OsSiS [Pmn21]; r2SCAN meta-GGA; ε_inf: 15.40; minimum optical vibrational frequency: 139 cm-1; highest Γ-point phonon frequency including LO–TO splitting: 526 cm-1; highest principal index of refraction: 4.12; average Os BEC: -5.26 e
ZrNbCN [P3m1]; PET-MAD-S 1.6 (machine-learned potential); softest optical mode frequency at q = 0 (negative if unstable): 174.1 cm-1
Ca1 Mg2 Sb2 [#164], (0001) plane strained biaxially by -1.5%, remaining dimensions unchanged; DFT-LDA; electron band mass: 0.27 m0
Nb5 Si3 [#140]; r2SCAN meta-GGA; ρ: 7.13 g/cm^3; E_hull (compound itself excluded from the hull): 44 meV per atom; cohesive energy Ec: 6.46 eV atom⁻¹; N(EF): 0.47 per eV per atom; vs experiment: density 7.09 g/cm³ (α, tetragonal, X-ray)
Ag1 As1 Ca1 [#189]; r2SCAN+rVV10; formation energy from the elements: -0.91 eV atom⁻¹
Ga2 In1 Se3 [#63]; r2SCAN+rVV10; ρ: 5.19 g/cm^3; E_hull (compound itself excluded from the hull): 12 meV per atom; cohesive energy Ec: 3.46 eV atom⁻¹
Rh1 Zn1 Zr1 [#62]; the learned potential PET-MAD, at its own relaxed structure and not DFT's; volume V after geometry optimisation with a machine-learned force field: 16.81 Å^3/atom; E_f (MLIP energies, MLIP-relaxed geometries): -0.683 eV atom⁻¹; formation energy with respect to competing phases, with relaxations and energies from the same ML interatomic potential: 51 meV per atom
ZrV2H5 [R3]; r2SCAN meta-GGA; average volume per atom: 7.6 Å^3/atom
rocksalt HfC [#225], sheared by +1.5% between the [001] and [110] axes; DFT-LDA; DOS within ~0.2 eV of EF: 0.144 states/eV per atom; Drude plasma energy ħω_p averaged over directions: 3.517 eV; orientation-averaged ρλ product: 27.75 10⁻¹⁶ Ω m²; strain energy Es: 1.503 meV per atom; stress in shear: 2.682 GPa
C1 Hf1 Mo1 P1 [#156]; PET-OMAD-S (machine-learned potential) (remark: without LO-TO splitting); ω_max(Γ): 602 cm-1
Cl4 Mg2 Te2 W1 [#156], gap: HSE06, wavelength: 589, thickness: 500; r2SCAN with spin-orbit coupling, by independent particles and with the shift to HSE06's gap, where absorption reaches 1 per μm; photon energy at α = 1 × 10⁴ cm⁻¹ including spin-orbit coupling (SOC): 1.03 eV
ZnSnF6 [R-3], gap: HSE06, wavelength: 589, thickness: 500; r2SCAN with independent particles and HSE06's gap; IPA optical dielectric constant: 2.15
Ag1 Li1 Po1 [#216]; r2SCAN+rVV10; ρ: 6.99 g/cm^3; E_hull (compound itself excluded from the hull): 69 meV per atom; cohesive energy Ec: 2.84 eV atom⁻¹
Cu1 Sb3 Zr5 [#193]; r2SCAN meta-GGA; ρ: 7.86 g/cm^3; E_hull (compound itself excluded from the hull): -61 meV per atom; cohesive energy Ec: 5.22 eV atom⁻¹; N(EF): 0.48 per eV per atom
Cr1 Ge1 Nb1 [#189], treated as non-magnetic; r2SCAN meta-GGA; modulus of rigidity (G): 101 GPa; Young modulus: 262 GPa
Ba2 O5 Sr3 [#139]; r2SCAN+rVV10; formation energy from the elements: -2.93 eV atom⁻¹
beta-quartz-type BeF2 (10-11) surface, 13.3 Å thick; PBE+D3(BJ); surface EA: 2.61 eV
Sc6ZnAlN2 [Fm-3m]; r2SCAN meta-GGA; modulus of rigidity (G): 93.8 GPa; Young modulus: 221 GPa
F7 Hf1 Sc1 [#105], element: F, temperature: 800, vacancies: 0; PET-MAD, by classical dynamics; log ionic conductivity log₁₀ σ_F at 800 K, or its upper bound, from universal-potential MD simulations of the ideal crystal: -0.93 S/cm
Fe2 N1 [#2]; r2SCAN meta-GGA; largest atomic magnetic moment: 2.90 μ_B; μ0M: 1.19 T; absolute spin polarisation at the Fermi level: 33 %; energy of the lowest non-ferromagnetic order relative to the ferromagnetic state: -46 meV per magnetic atom; vs experiment: Fe2 N1 (Pbcn): ordered moment 0.06 μB (for Fe, average moment per Fe); Fe2 N1 (ζ, Pbcn): saturation moment per atom 0.033 μB (0 K)
B1 CdO, at 8 GPa; DFT (PBE); average volume per atom: 13.0 Å^3/atom; vs experiment: CdO (Fm-3m) at ambient pressure: volume 12.95 Å³/atom (diffraction)
Br2 Ca1 [#62]; r2SCAN+rVV10; calculated band gap: 4.76 eV
C1 Hf1 N3 Ti3 [#99]; SevenNet-l3i5 (machine-learned potential); softest optical mode frequency at q = 0 (negative if unstable): 120.1 cm-1
Co3 Li2 Mn5 Se10 [#21]; r2SCAN meta-GGA; calculated band gap: 0.00 eV
F2 O2 P1 Tl1 [#80]; r2SCAN meta-GGA; magnetic moment: 0.00 μB/atom
La1 Mn1 Si2 [#63]; DFT (PBE); formation energy from the elements: -0.60 eV atom⁻¹
In1 N2 Sc1 [#123]; DFT (PBE) (remark: doubtful); εs: 73.5
hieratite (K2SiF6), at 3 GPa; DFT (PBEsol); softest optical mode frequency at q = 0 (negative if unstable): 91.82 cm-1; directionally averaged lattice thermal conductivity κL at 300 K: 2.115 W m⁻¹ K⁻¹; directionally averaged lattice thermal conductivity at 300 K without isotope scattering: 2.122 W m⁻¹ K⁻¹
Br16 Nb3 Ta3 [#8]; rev-vdW-DF2 (remark: doubtful: the gap is so narrow that the bands may be crossed or inverted); calculated band gap: 0.06 eV
K2 O2 [#64]; r2SCAN meta-GGA; calculated Eg (direct): 3.02 eV
Hf2TeSe3 [P-3m1], sheet, 1 layer; PBE+D3(BJ); cleavage energy Ecl: 0.43 J m⁻²
Cr3 Cs1 F10 [#225]; PBE+U; max. atomic spin moment ms: 3.000 μ_B